First-principles data

WC run on Ti3CN2 [I4/mmm] finished: calculated band gap = 0.00 eV
GFN1-xTB (tight binding) run on ordered InP0.75As0.25 [I-42m] finished: softest optical mode frequency at q = 0 (negative if unstable) = 44.12 cm-1
PBEsol run on BN [P63/mmc] finished: softest optical mode frequency at q = 0 (negative if unstable) = -730.1 cm-1
r²SCAN run on Mg13Ni2Sn2 [Immm] finished: calculated band gap = 0.00 eV
r²SCAN run on AgLaOS [P4/nmm] finished: total magnetic moment per atom = 0.00 μB per atom
r²SCAN run on RaNbO3 [R-3m] finished: ρ_calc = 7.93 g/cc, E_coh = 6.23 eV per atom, DOS at EF = 0.157 per eV per atom
PBEsol run on Pb2S2SeSn [I4/mmm] finished: Voigt–Reuss–Hill shear modulus = 30.57 GPa, Young's modulus E in the Hill approximation = 78.02 GPa, C11 = 97.39 GPa, C12 = 62.45 GPa, C13 = 13.90 GPa, C33 = 147.2 GPa
r²SCAN+rVV10 run on I2Pb [P21/c] finished: lowest optical phonon frequency = 26 cm-1, phonon ω_max = 119 cm-1
PBEsol run on Mg2O6SiTi [R3] finished: E_f = -2.95 eV per atom
LDA run on ScAlO3 [R3c] finished: E_f = -3.63 eV per atom
LDA run on rock-salt PbSe [Fm-3m] finished: V/N = 27.5 Å³/atom; vs experiment: volume = 28.45 Å³/atom (120 K, diffraction)
r²SCAN run on AlPt3 [R-3c] finished: ρ_calc = 17.26 g/cc, E_coh = 5.88 eV per atom, DOS at EF = 0.59 per eV per atom; vs experiment: AlPt3 (phase not stated): density = 17.453 g/cm³ (X-ray)
HSE06 run on antifluorite Li2Se [Fm-3m] finished: calculated minimum vertical band gap = 4.506 eV
PBEsol run on ordered Hf0.25Zr0.25Ti0.5N [P4mm] (remark: without LO-TO splitting) finished: highest Γ-point phonon frequency = 622 cm-1
HSE06 run on AgLuTe2 [R-3m] finished: calculated lowest direct bandgap = 2.54 eV, ρ_calc = 7.82 g/cc, energy relative to the most stable decomposition products = 61 meV/atom; vs experiment: AgLuTe2 (trigonal, CuScS2 type, P3m1): density = 8.06 g/cm³ (X-ray)
HSE06 run on CrMgO4 [Cmcm] finished: calculated band gap = 3.79 eV
r²SCAN run on ordered Sn0.5GeSi1.5N4 [Pm], (010) in-plane biaxial strain of -1.2% finished: static dielectric constant = 9.7
r²SCAN, of the electrons alone, at long wavelengths run on BeHfF6 [C2/c] finished: refr. index = 1.443, birefringence Δn = 0.044
PBEsol run on BePb2Sn2Te5 [P4mm] finished: calculated band gap = 0.00 eV
r²SCAN+D4 run on Cl3HHg4O [Pm] finished: total magnetic moment per atom = 0.00 μB per atom
a learned potential, on a structure that the potential relaxed and DFT didn't run on CsSnI3 [P21/c] finished: volume after relaxation with a machine-learning interatomic potential instead of DFT = 41.39 Å³/atom, ΔEf with both energy and relaxation from an ML potential instead of DFT = -1.046 eV per atom, ΔE_MLIP vs. competing phases (MLIP-relaxed, not DFT-relaxed) = 24 meV/atom; vs experiment: CsSnI3 (Pnma): volume = 43.59 Å³/atom (300 K, diffraction)
r²SCAN run on O4RbRe [I41/amd] finished: ρ_calc = 4.31 g/cc, energy relative to the most stable decomposition products = 30 meV/atom, E_coh = 5.30 eV per atom; vs experiment: O4RbRe (H0_4, I41/a): density = 4.99 g/cm³
PBEsol run on rock-salt BaTe [Fm-3m], +2% (001) biaxial strain, out-of-plane dimension fixed finished: directional harmonic mean hole mass ⟨1/mh*⟩⁻¹ = 0.365 m_e, E_strained − E_unstrained = 7.598 meV/atom, average in-plane normal stress (+ tensile, − compressive) = 1.529 GPa
r²SCAN run on CrB-type CaSi (remark: doubtful) finished: mean Fermi speed = 3.572 10⁵ m/s
PBEsol run on Zr2TiN [P63/mmc] (remark: without LO-TO splitting) finished: highest Γ-point phonon frequency = 500 cm-1
r²SCAN run on CdLi2Se2 [R3m] finished: ρ_calc = 4.14 g/cc, energy relative to the most stable decomposition products = 22 meV/atom, E_coh = 3.00 eV per atom
r²SCAN+rVV10 run on BiPtSb [Pca21] finished: V/N = 24.1 Å³/atom
r²SCAN+rVV10 run on BaGe3Pt (100) surface [I4mm] finished: surface energy = 0.96 J/m^2
Stillinger-Weber (force field) run on zinc-blende SeZn [F-43m], +2.4% (001) biaxial strain, out-of-plane dimension fixed finished: E_strained − E_unstrained = 11.70 meV/atom, average in-plane normal stress (+ tensile, − compressive) = 3.393 GPa
PBE run on LaZn [Pm-3m], at 2 GPa finished: V/N = 26.1 Å³/atom; vs experiment: LaZn (Pm-3m) at ambient pressure: volume = 26.37 Å³/atom (diffraction)
PBEsol+DMFT at 600 K, paramagnetic run on LiMgNiO6Te [P1], double counting: following, kelvin: 600 finished: DMFT band gap in the paramagnetic phase = 0.3 eV, largest long-lived local moment along one axis in paramagnetic DMFT = 1.0 Bohr magnetons, maximum DMFT instantaneous local moment √⟨m_z²⟩ = 1.34 Bohr magnetons
r²SCAN run on HfFe2Si2 [I4/mmm] finished: largest local moment = 2.51 Bohr magnetons, magnetization = 0.00 T, modulus of the electron spin polarization P(EF) = 0.0 %, min(E_non-FM) − EFM = -18 meV per magnetic atom